{"compound": "PrNi2B2C", "space_group": "I4/mmm", "method": "DFT-r2SCAN", "unscreened Drude ħω_p [eV]": 4.77, "minimum unscreened plasma energy over polarizations [eV]": 4.09, "total solar absorptance of an opaque surface [%]": 46, "visible transmittance T_vis at a film thickness of 10 nm [%]": 23, "average interband dielectric loss factor ε″ over the 800–2500 nm band": 11}
{"compound": "KTiF4", "space_group": "Pnma", "method": "r²SCAN+U", "elastic shear modulus [GPa]": 20.5, "elastic modulus (E) [GPa]": 51.6, "ν": 0.26, "density ρ [g/cc]": 2.91, "bulk modulus of elasticity [GPa]": 35.3, "universal elastic anisotropy (A_U)": 1.9}
{"compound": "CrNb2Te2Se4", "space_group": "P1", "method": "r²SCAN+rVV10", "maximum local spin magnetic moment μ_spin within a sphere [μB]": 2.81}
{"compound": "BaSrGe4P4", "space_group": "P2/m", "method": "DFT (LDA)", "remark": "doubtful: it includes the strain energy of another functional's geometry", "ΔH_mix relative to SrGe2P2 (R-3m) and BaGe2P2 (R-3m) [meV per atom]": 2.784}
{"compound": "Ca2PdO4", "space_group": "Pbam", "system": "N on O's site, site 4g at 0.21 0.05 0, in equilibrium with the phases into which the crystal would decompose", "method": "r²SCAN with HSE06 band edges", "formation energy in the +1 charge state with the Fermi level at the valence band maximum [eV]": 4.89, "formation energy in the 0 charge state with the Fermi level at the valence band maximum [eV]": 3.96, "formation energy in the -1 charge state with the Fermi level at the valence band maximum [eV]": 5.90}
{"compound": "Bi2Sn3Te6", "space_group": "R-3m", "method": "r²SCAN and r²SCAN+rVV10", "ion-clamped dielectric constant": 36.2, "vibrational part of the static dielectric constant": 255, "refractive index": 6.01, "Δn": 0.950, "reflectivity below the band gap": 0.511, "α_el [Å³ per formula unit]": 80.3}
{"compound": "Sr3La3Zn2RuO12", "space_group": "Cm", "method": "DFT-r2SCAN", "average spin moment m_s per Ru site including the moments it induces [μB]": 3}
{"compound": "La2Cu3AgAs4", "space_group": "P-4m2", "method": "DFT-r2SCAN", "D(E_F) [per eV per atom]": 0.13}
{"compound": "NaCrSe2", "space_group": "R-3m", "method": "DFT-r2SCAN", "heat capacity per unit mass at constant volume and 298 K [J/g·K]": 0.404}
{"compound": "Ge3As2P", "space_group": "C2/m", "system": "valence-band holes", "method": "HSE06 + SOC", "900 K Seebeck coefficient when doped to 1e+18 carriers per cubic centimeter [μV/K]": 515, "900 K Seebeck coefficient when doped to 1e+19 carriers per cubic centimeter [μV/K]": 391, "900 K Seebeck coefficient when doped to 1e+20 carriers per cubic centimeter [μV/K]": 197, "900 K Seebeck coefficient when doped to 1e+21 carriers per cubic centimeter [μV/K]": 46}
{"compound": "ordered Mg0.5Zn0.5Te", "space_group": "Cm", "method": "r²SCAN+rVV10", "d_NN(Zn–Te) [angstrom]": 2.63, "d_NN(Mg–Te) [angstrom]": 2.75}
{"compound": "BaRu2O6", "space_group": "Pbam", "method": "DFT-r2SCAN", "E_hull [meV per atom]": 62, "E_coh [eV atom⁻¹]": 5.12, "density ρ [g/cc]": 6.22}
{"compound": "Zn3SSeTe", "space_group": "Imm2", "system": "+3% uniaxial strain along [010]", "method": "DFT-r2SCAN", "volume per atom [Å³/atom]": 23.7}
{"compound": "ordered Sn0.25Ge0.625Si0.125", "space_group": "P3m1", "system": "+1.5% uniaxial strain along [0001]", "method": "AM05", "strain energy per atom [meV per atom]": 2.173, "tension-positive uniaxial stress [GPa]": 1.806}
{"compound": "HfPd2NiGe2", "space_group": "P-4m2", "method": "DFT-r2SCAN", "ΔH_f [eV atom⁻¹]": -0.33}
{"compound": "Cu3Ga3SiSe8", "space_group": "P-4", "system": "Sn substituting for Ga, site 2g at 0 0.5 0.74", "method": "r²SCAN with HSE06 band edges", "unpaired-electron count n_unp at a net charge of +1": 0.00, "unpaired-electron count n_unp at a net charge of 0": 1, "unpaired-electron count n_unp at a net charge of -1": 0.00}
{"compound": "Sr2YPt4In3", "space_group": "P-4m2", "method": "DFT-r2SCAN", "bandwidth of hyperbolic dispersion [eV]": 0.00, "average interband dielectric loss factor ε″ over the 800–2500 nm band": 37}
{"compound": "SiNO glass (atomic ratio Si:N:O = 40:40:20)", "system": "Ir substituting for Si", "method": "DFT-HSE06", "remark": "this method failed its lab check in oxides; a learned potential made the glass", "σ[ε(+1/0)] over sites, level referenced to the VBM [eV]": 0.34, "σ[ε(0/-1)] over sites, level referenced to the VBM [eV]": 0.50, "σ[ε(-1/-2)] over sites, level referenced to the VBM [eV]": 0.70}
{"compound": "Pt2Pd5", "space_group": "C2/m", "method": "MACE-MPA-0 (machine-learned potential)", "volume per atom [Å³/atom]": 15.4}
{"compound": "NdIrSi3", "space_group": "I4mm", "method": "r²SCAN + SOC", "remark": "The undoped crystal's own electrons and holes change the coefficient by 10 μV/K or more up to 10²¹ per cm³ at 300 K, up to 10²¹ at 600 K and up to 10²¹ at 900 K, and the second set's often at heavier doping and lower temperature too. Those values hang on the overlap, and on giving electrons and holes the same relaxation time. In the DFT code and without spin-orbit coupling, HSE06 gives these bands no gap", "S (undoped, τ ∝ 1/DOS, 300 K) [μV/K]": 5, "S (undoped, τ ∝ 1/DOS, 600 K) [μV/K]": 11, "S (undoped, τ ∝ 1/DOS, 900 K) [μV/K]": 15}
{"compound": "RhHf2N2", "space_group": "I4/mmm", "method": "DFT-r2SCAN", "reflectivity at 450 nm [%]": 25, "reflectivity at 550 nm [%]": 28, "reflectivity at 633 nm [%]": 39, "reflectivity at 650 nm [%]": 42}
{"compound": "Pd3S2", "space_group": "C2/c", "method": "DFT-r2SCAN", "real part of the dielectric function at 633 nm": -4.0, "dielectric loss factor ε″ at 633 nm wavelength": 15}
{"compound": "NiAs-type magnesium telluride", "system": "+1.5% biaxial strain in the (0001) plane", "method": "TPSSh", "calculated minimum direct band gap [eV]": 2.435, "measured": "unstrained MgTe (F-43m): band gap = 3.67 eV (2 K)"}
{"compound": "Cu2MnTe4", "space_group": "Imma", "method": "DFT-r2SCAN", "Cu 3d partial density of states at the Fermi level per eV per Cu atom": 0.32, "Mn 3d partial density of states at the Fermi level per eV per Mn atom": 0.40, "Te 5s partial density of states at the Fermi level per eV per Te atom": 0.019, "Te 5p partial density of states at the Fermi level per eV per Te atom": 0.76}
{"compound": "Ba3Ta2O8", "space_group": "R-3m", "system": "conduction-band electrons", "method": "HSE06 + SOC", "900 K Seebeck coefficient when doped to 1e+18 carriers per cubic centimeter [μV/K]": -531, "900 K Seebeck coefficient when doped to 1e+19 carriers per cubic centimeter [μV/K]": -335, "900 K Seebeck coefficient when doped to 1e+20 carriers per cubic centimeter [μV/K]": -154}
{"compound": "aluminum vanadate", "space_group": "C2/m", "system": "Al antisite on the vanadium site", "method": "DFT-HSE06", "ε(+1/-1) − E_v [eV]": 1.65, "E_c − ε(+1/-1) [eV]": 2.22, "ε(-1/-2) − E_v [eV]": 2.39, "E_c − ε(-1/-2) [eV]": 1.49}
{"compound": "ordered Rb0.5Li0.5Cl", "space_group": "Cmcm", "method": "r²SCAN+rVV10", "magnitude of C_Q(Li) [MHz]": 0.036, "highest zero-field quadrupole resonance frequency of the Li nuclei [MHz]": 0.018}
{"compound": "Y3Rh3Ga8", "space_group": "Immm", "method": "DFT-r2SCAN", "Y rms displacement from equilibrium along a, ⟨u_a²⟩^(1/2), at 298 K [angstrom]": 0.082, "Y rms displacement from equilibrium along b, ⟨u_b²⟩^(1/2), at 298 K [angstrom]": 0.083, "rms thermal displacement of Y atoms parallel to c at 298 K [angstrom]": 0.084, "Rh rms displacement from equilibrium along a, ⟨u_a²⟩^(1/2), at 298 K [angstrom]": 0.073, "Rh rms displacement from equilibrium along b, ⟨u_b²⟩^(1/2), at 298 K [angstrom]": 0.081, "rms thermal displacement of Rh atoms parallel to c at 298 K [angstrom]": 0.069}
{"compound": "La2ZnTi2O8", "space_group": "P-4m2", "system": "at 600 K", "method": "DFT-r2SCAN", "lattice thermal conductivity along the a axis within a single 100 nm grain [W/(m·K)]": 3.4, "b-axis lattice thermal conductivity of a single 100 nm grain [W/(m·K)]": 3.4, "c-axis κ_ph within one 100 nm crystallite [W/(m·K)]": 1.6}
{"compound": "TiVW", "space_group": "P3m1", "method": "DFT-r2SCAN", "bulk modulus K [GPa]": 177}
{"compound": "Ti4VB6", "space_group": "Cmmm", "method": "DFT-r2SCAN", "interband ε_2 at 3 eV": 15, "interband ε_2 at 5 eV": 9.0}
{"compound": "Mg16Cr7NbN24", "space_group": "Pm", "method": "DFT-r2SCAN", "remark": "the magnetic order is undecided", "maximum local magnetic moment [μB]": 0.92, "magnetization [T]": 0.14}